DFT results

Task: estimate the HSE06 result for NaAcTe₂ in R3̄m, rhombohedral.
Answer: computed VBM–CBM gap 2.24 eV

Task: estimate the r2SCAN result for MnGaN2 in Pna21.
Answer: magnetic moment per atom 0.00 μB/atom

Task: estimate the PBEsol result for ZnB₂GeO₆ in R3̄, rhombohedral.
Answer: static dielectric constant 10.7

Q: What does HSE06 + SOC give for the CdTe/MgSe₀.₃₁₂₅Te₀.₆₈₇₅ heterojunction, strained to MgSe₀.₃₁₂₅Te₀.₆₈₇₅ (001)?
A: The barrier height for electrons going from CdTe to MgSe₀.₃₁₂₅Te₀.₆₈₇₅ is 0.730 eV, the barrier height for holes going from CdTe to MgSe₀.₃₁₂₅Te₀.₆₈₇₅ is 0.862 eV, the computed energy gap of CdTe is 1.22 eV and the computed energy gap of MgSe₀.₃₁₂₅Te₀.₆₈₇₅ is 2.81 eV.

Q: What does HSE06+BSE give for K6OSe2 in P-3m1?
A: The electron–hole binding energy of the lowest direct excitonic state is 0.694 eV and the EX (lowest bright state) is 2.079 eV.

Q: What does r²SCAN+rVV10 give for CsRbPdI₄ in Pmmm, orthorhombic?
A: The b-axis electron effective mass is 0.45 m_e, the conduction-band effective mass along c is 0.56 m_e and the electron effective mass along the a axis is 7.4 m_e.

Task: estimate the r²SCAN+rVV10 result for SiOS₃ in I4̄, tetragonal.
Answer: magnetic moment per atom 0.00 μB/atom

Q: What does r²SCAN+rVV10 give for Cs2NaInBr4 in P2/m?
A: The average Bader volume of Cs is 39.8 Å³, the average Bader volume of Na is 10.9 Å³, the average Bader volume of In is 32.1 Å³ and the average Bader volume of Br is 44.9 Å³.

Q: What does vdW-DF3-opt2 give for Pd2AgSn in P4/mmm (on the lattice of Au2AgSn)?
A: The computed VBM–CBM gap is 0.00 eV.

Task: estimate the HSEsol result for C14 ScFe₂ in P6₃/mmc, hexagonal.
Answer: mean atomic volume 15.1 Å³/atom
Experimentally, ScFe2 (Fd-3m) has a volume of 14.53 Å³/atom (diffraction).

Task: estimate the r2SCAN result for Co₆₂B₂₂Zr₁₆ amorphous alloy (remark: a learned potential made the glass).
Answer: mass per unit volume 7.828 g/cc and E_form -0.129 eV per atom

Task: estimate the PET-MAD-S 1.6 (machine-learned potential) result for KBiSn₂O₆ in R3, rhombohedral.
Answer: Hill shear modulus 70.89 GPa, modulus of elasticity (Hill average) 179.6 GPa, stiffness matrix element C11 241.2 GPa, stiffness matrix element C12 109.7 GPa, stiffness matrix element C13 67.50 GPa and stiffness matrix element C33 199.7 GPa

Task: estimate the r2SCAN result for LaNi3 in R-3m.
Answer: Js 0.057 T and spin polarisation P(EF) -53 %

Q: What does HSE06 give for Pu(BF4)3 in P63/m?
A: The computed direct band gap is 3.71 eV.

Task: estimate the r²SCAN+U result for CaMg6NiO8 in P4/mmm.
Answer: bulk elastic modulus 160 GPa

Q: What does r²SCAN with HSE06's shift give for a-In₂O₃-ZnO-SnO₂ (31.9 mol% ZnO and 29.2 mol% SnO₂, balance In₂O₃) (remark: a learned potential made the glass)?
A: The index of refraction (n) for 633 nm light is 2.141.

Q: What does r2SCAN give for MoZn₁₃ in C2/m, monoclinic?
A: The real permittivity ε′ at 633 nm is 5.4 and the imaginary part of the dielectric function at 633 nm is 31.

Q: What does r²SCAN+U+rVV10 give for MnCrCl₆ in C2, monoclinic?
A: The convex hull distance ΔE_hull is 13 meV/atom and the crystal density is 2.92 g/cc.

Q: What does r2SCAN give for Sr₂SnMoO₆ in P2₁/c, monoclinic?
A: The shear modulus is 73.4 GPa, the E-modulus is 192 GPa, the Poisson's coefficient ν is 0.31, the crystal density is 6.17 g/cc, the incompressibility K is 169 GPa and the universal anisotropic index is 0.14.

Task: estimate the r²SCAN+rVV10 result for AuVTe4 in P2/m.
Answer: average Au Bader charge -0.27 e, average V Bader charge 1.15 e and average Te Bader charge -0.22 e

Q: What does r2SCAN give for Sc₄Ir₂Ag in R3̄m, rhombohedral?
A: The ωp is 3.99 eV, the root-mean-square Fermi velocity is 4.47 ×10⁵ m/s, the ρλ is 14.3 ×10⁻¹⁶ Ω m², the minimum plasma energy ħω_p is 3.94 eV, the maximum plasma frequency is 4.02 eV and the product of resistivity and electron mean free path along the most favourable axis is 14.1 ×10⁻¹⁶ Ω m².

Q: What does HSE06 give for ordered Rb₂Se₀.₅Te₀.₅ in R3̄m, rhombohedral?
A: The computed maximum gap around the Fermi energy is 2.557 eV and the computed energy gap between occupied and unoccupied states is 2.557 eV.

Q: What does r2SCAN give for Sc₃Zr₃FeTe₂ in P6̄2m, hexagonal?
A: The Te 5s electron count per atom (filled states) is 1.7, the EF-referenced center of mass of the occupied Te 5s partial DOS is -12.82 eV, the Te 5p electron count per atom (filled states) is 4.5 and the EF-referenced center of mass of the occupied Te 5p partial DOS is -4.68 eV.

Task: estimate the HSE06 result for GaTi2VO8 in Pmma.
Answer: computed VBM–CBM gap 2.86 eV